Formula & Symmetry & Case & Functional & Remark & Result & observed \\
\hline
Cd$_2$Zn$_2$Te$_3$Se & No. 5 & - & r2SCAN & - & powder d$_{eff}$ 44.0 pm/V; maximum SHG coefficient d for parallel pump and harmonic polarizations 63.1 pm/V; Miller δ 0.163 pm/V & - \\
Zn$_2$PbO$_4$ & No. 227 & - & SevenNet-0 (machine-learned potential) & without LO-TO splitting & top zone-centre optical mode 555 1/cm & - \\
anosovite-type tantalum(V) nitride & - & electron carriers & HSE06 with spin–orbit coupling & - & S (600 K, doping 1e+18 cm⁻³) -574 uV/K; S (600 K, doping 1e+19 cm⁻³) -378 uV/K; S (600 K, doping 1e+20 cm⁻³) -194 uV/K; S (600 K, doping 1e+21 cm⁻³) -70 uV/K & - \\
NaPuH2Br8 & P-1 & - & r2SCAN+rVV10 & - & Pu 6d electron count per atom (filled states) 2.5; Pu 5f electron count per atom (filled states) 4.9; DOS-weighted average of E − E$_{VBM}$ over occupied Pu 5f states -1.35 eV; H 1s electron count per atom (filled states) 0.5; DOS-weighted average of E − E$_{VBM}$ over occupied H 1s states -4.69 eV; Br 4p electron count per atom (filled states) 5.2 & - \\
Ca$_2$Cu$_4$GaSi$_3$ & No. 99 & - & r2SCAN & - & minimum Cu–Si interatomic distance 2.36 angstrom; minimum Cu–Ga interatomic distance 2.45 angstrom; minimum Ca–Si interatomic distance 3.11 angstrom & - \\
Cu$_4$TiTe$_4$ & No. 121 & - & r2SCAN & - & Pugh ratio (K/G) 2.00; longitudinal sound velocity 3.88 km/s; v$_t$ 2.13 km/s; mean sound speed 2.37 km/s; T$_{Debye}$ 245 K; minimum lattice contribution to the thermal conductivity 0.55 W/(m K) & - \\
rhombohedral bismuth(III) telluride & - & H$_{i}$ center, in the growth that favours it most & r2SCAN+rVV10 with HSE06 band edges & further charges may be stable & formation energy (E$_F$ = E$_g$/2) 1.52 eV & - \\
junction between barium titanate and Ba$_{0.5}$Pb$_{0.5}$TiO$_3$, coherently strained to (001)-oriented SrTiO$_3$ & - & - & a dielectric-dependent hybrid with spin–orbit coupling & this method failed a lab check: barrier for electrons & conduction band offset ΔE$_c$ (positive if lower in BaTiO$_3$) 0.0460 eV & - \\
Hf$_4$MnRu$_3$ & No. 123 & - & r2SCAN & - & unscreened free-electron (Drude) plasma energy 4.58 eV; lowest unscreened intraband plasma energy over electric-field directions 4.21 eV; lowest-energy plasmon 13.06 eV; solar absorptance of an opaque sample 48 %; light transmittance τ$_v$ of a 10 nm layer 19 %; width of the energy range where the principal components of Re ε differ in sign 0.00 eV & - \\
La$_4$RhSn$_2$ & No. 11 & - & r2SCAN & - & saturation magnetization 0.017 T; degree of spin polarisation at the Fermi energy 27 % & - \\
Tl$_3$Ce$_2$BiS$_6$ & No. 12 & - & r2SCAN+rVV10 & - & formation enthalpy -1.29 eV/atom & - \\
FeIr3Al4 & I4/mmm & - & r2SCAN & - & Drude plasma frequency 5.38 eV; Fermi-surface rms average of v$_F$ 9.38 ×10⁵ m/s; λ × ρ$_0$ 16.2 ×10⁻¹⁶ Ω m²; minimum plasma frequency 5.25 eV; Drude plasma energy (maximum over directions) 5.44 eV; figure of merit ρλ along the optimal transport axis 15.8 ×10⁻¹⁶ Ω m² & - \\
MnPuF$_6$ & No. 225 & - & r2SCAN+U & - & magnetic moment per atom 1.12 μ_B/atom & - \\
BaMgO$_2$ & No. 152 & N$_{i}$ center & r2SCAN, against HSE06's band edges & - & E$_C$ − E$_D$ 2.79 eV; acceptor level above the VBM 2.79 eV; deepest defect level measured from the nearest band edge 1.92 eV & - \\
AuRhF5 & C2/c & - & HSE06 & - & highest Au on-site moment magnitude within atom-centered spheres 0.60 Bohr magnetons & - \\
SbSiTe3 & R-3 & - & r2SCAN+rVV10 & - & calculated band gap 0.72 eV & band gap = 0.6 eV (powder, optical absorption edge) \\
CrNb$_2$Te$_6$ & No. 12 & - & r2SCAN+rVV10 & - & calculated energy band gap of an isolated layer 0.00 eV & - \\
SrNdAgSe$_2$S & No. 63 & - & r2SCAN+rVV10 & - & electron effective mass along [100] 0.41 mₑ; m$_e$* along b 0.87 mₑ; m$_e$* along c 1.1 mₑ & - \\
RaSrPdF$_6$ & No. 41 & - & r2SCAN & - & electron DOS effective mass 23 mₑ; conduction-band effective DOS at 300 K 2.8e+21 cm^-3; CB1–CB2 separation 0.00 eV; effective mass of a hole (m*$_h$) 22 mₑ; m$_h$* (DOS) 28 mₑ; effective valence band density of states (300 K) 3.7e+21 cm^-3 & - \\
CoPd$_5$Te & No. 123 & - & r2SCAN & - & V$_{zz}$(Co) -1.26 ×10²¹ V/m²; Co-site field-gradient asymmetry parameter 0.00; magnitude of the Co quadrupole coupling constant 12.8 MHz; maximum cobalt nuclear quadrupole resonance (NQR) frequency 2.75 MHz & - \\
copper(111)/tin dioxide (100) stack & - & - & r2SCAN+rVV10 & this method failed a lab check: a work of adhesion's change between two substrates & interface separation energy 1.30 J m-2; metal–substrate work of adhesion W$_a$ (not exceeding 2σ_metal) 1.30 J m-2; angle of contact 107 degrees & - \\
ZnNi$_2$AsO$_6$ & No. 1 & - & r2SCAN+U and HSE06 & signs depend on the cell's orientation & piezoelectric matrix element d$_{21}$ (strain-charge form) 4.7 pC/N; piezoelectric matrix element d$_{22}$ (strain-charge form) -5.7 pC/N; piezoelectric matrix element d$_{23}$ (strain-charge form) -0.1 pC/N; piezoelectric matrix element d$_{24}$ (strain-charge form) -6.2 pC/N; piezoelectric matrix element d$_{25}$ (strain-charge form) -11.6 pC/N; piezoelectric matrix element d$_{26}$ (strain-charge form) 9.0 pC/N & - \\
Na$_3$LiP$_2$O$_7$ & No. 20 & - & r2SCAN & - & maximum electro-optic figure of merit n³r/ε (ε along the field) 0.08 pm/V & - \\
Sc2ZrN2 & R-3m & - & HSE06 & - & highest Sc on-site moment magnitude within atom-centered spheres 0.11 Bohr magnetons & - \\
K$_3$LuNb$_2$O$_8$ & No. 164 & - & r2SCAN+D3(BJ)-ATM & doubtful & hole conductivity effective mass (directional harmonic mean) 4.062 mₑ & - \\
LiCuPu$_2$O$_2$Se$_2$ & No. 115 & - & r2SCAN & - & effective valence band density of states (300 K) 4.6e+20 cm^-3; ΔE to next VB (same spin) 0.00 eV; energy separation between the spin-up and spin-down valence-band maxima 1.01 eV & - \\
LiMnI$_3$ & No. 12 & - & r2SCAN+U+rVV10 & - & minimum Mn–I interatomic distance 2.70 angstrom; minimum Li–I interatomic distance 2.84 angstrom & - \\
BaMg2Sb2 & P-3m1 & - & r2SCAN with spin–orbit coupling & The undoped crystal's own electrons and holes change the coefficient by 10 μV/K or more up to 10¹⁸ per cm³ at 900 K, and the second set's often at heavier doping and lower temperature too. Those values hang on the gap, and on giving electrons and holes the same relaxation time. r2SCAN usually makes a gap too narrow. HSE06 gives these bands a gap of 1.14 eV & undoped electrical conductivity over relaxation time at 600 K 0.00052 ×10¹⁸ per Ω m s; undoped electrical conductivity over relaxation time at 900 K 0.024 ×10¹⁸ per Ω m s & - \\
luzonite-type InGa$_3$As$_4$ & - & - & r2SCAN+rVV10 & - & average electron effective mass 0.05 mₑ & - \\
AgCoIrO6 & P-31c & - & HSE06 & - & highest Ir on-site moment magnitude within atom-centered spheres 0.83 Bohr magnetons; highest O on-site moment magnitude within atom-centered spheres 0.33 Bohr magnetons; highest Ag on-site moment magnitude within atom-centered spheres 0.32 Bohr magnetons; highest Co on-site moment magnitude within atom-centered spheres 0.15 Bohr magnetons & - \\
Sc$_2$Sb/gallium nitride (0001) Schottky contact & - & - & r2SCAN with HSE06 band edges & this method failed its lab check & n-type Schottky barrier height 0.27 eV; p-type Schottky barrier height 2.88 eV & - \\
Ag2ZrSe2S & C2/m & - & r2SCAN & - & V$_{zz}$(Zr) 4.54 ×10²¹ V/m²; Zr-site field-gradient asymmetry parameter 0.66; magnitude of the Zr quadrupole coupling constant 19.3 MHz; maximum zirconium nuclear quadrupole resonance (NQR) frequency 5.41 MHz; V$_{zz}$(S) 4.71 ×10²¹ V/m²; S-site field-gradient asymmetry parameter 0.21 & - \\